DFT results

vacancy-ordered double perovskite Rb2TeBr6 (Fm-3m, No. 225), geometry: r2SCAN-rVV10 / CAM-B3LYP / calculated band gap 4.79 eV; vs observed: optical gap = 2.07 eV (powder, UV-visible absorption edge)
SrAgAs (P63/mmc) / r2SCAN + spin-orbit coupling (remark: The undoped crystal's own electrons and holes change the coefficient by 10 μV/K or more up to 10¹⁸ per cm³ at 300 K, up to 10¹⁹ at 600 K and up to 10¹⁹ at 900 K, and the second set's often at heavier doping and lower temperature too. Those values, of which some even have their sign reversed, hang on the gap, and on giving electrons and holes the same relaxation time. r2SCAN usually makes a gap too narrow. HSE06 gives these bands a gap of 0.32 eV) / relaxation-time-normalized electrical conductivity of the undoped crystal at 300 K 0.18 ×10¹⁸ per Ω m s / relaxation-time-normalized electrical conductivity of the undoped crystal at 600 K 0.79 ×10¹⁸ per Ω m s / relaxation-time-normalized electrical conductivity of the undoped crystal at 900 K 1.7 ×10¹⁸ per Ω m s
Li4Zn(PO4)2 (P21/c) / r²SCAN / electric field gradient V_zz at Zn -1.17 ×10²¹ V/m² / EFG asymmetry parameter η at the Zn site 0.58 / abs(C_Q) for Zn 3.45 MHz / frequency of the uppermost Zn NQR line 0.977 MHz
monoclinic C6O2F4 (P2_1/c, No. 14) / r2SCAN+rVV10 / number of electrons in occupied 2p states per C atom 2.1 / barycentre of the filled part of the C 2p band referenced to the valence band edge E_v -5.78 eV / number of electrons in occupied 2p states per O atom 4.5 / barycentre of the filled part of the O 2p band referenced to the valence band edge E_v -3.22 eV / number of electrons in occupied 2p states per F atom 5.2 / barycentre of the filled part of the F 2p band referenced to the valence band edge E_v -5.71 eV
InGeTe3 (R-3), -1.5% biaxial strain in the (0001) plane / HSE06+D3 / calculated band gap 1.19 eV
tetragonal PuMgLi2O4 (I-4m2, No. 119) / r2SCAN+U / average Bader charge of Li 0.90 e / average Bader charge of Mg 1.75 e / average Bader charge of Pu 2.33 e / average Bader charge of O -1.47 e
rhombohedral Ga4Co8Fe3Sc (R-3m, No. 166) / r²SCAN / local magnetic moment on Sc -0.24 Bohr magnetons
MoIBr3 (C2/m) / r2SCAN+U+rVV10 / saturation magnetization 0.15 T / electron spin polarisation at ε_F 100 %
Ti5Se4(110) on a Mg(0001) substrate / r2SCAN+rVV10 / work per unit area to separate the interface into two free surfaces 0.80 J m-2 / minimum atom–atom distance between film and substrate 2.82 Å / ΔΦ (Ti5Se4 relative to Mg) -0.24 eV
rhombohedral TaAg3SSe3 (R3m, No. 160), under biaxial strain of -2.25% in the (0001) plane, other dimensions fixed / rev-vdW-DF2 / E_strain 4.344 meV atom⁻¹ / average in-plane stress (tensile positive) -1.093 GPa
calciborite (CaB2O4) (Pccn), (100) surface, ending in CaO (out of CaO3) over B, 2 O (out of CaO3), B2O2 and CaO3, from the bulk band edges / r²SCAN (remark: The electron affinity lies outside the usual range, so it may be wrong) / valence band maximum below the vacuum level 3.49 eV
tetragonal AlZnHfSc (P4mm, No. 99) / r²SCAN / real permittivity ε′ at 633 nm 1.1 / ε_2 at 633 nm 26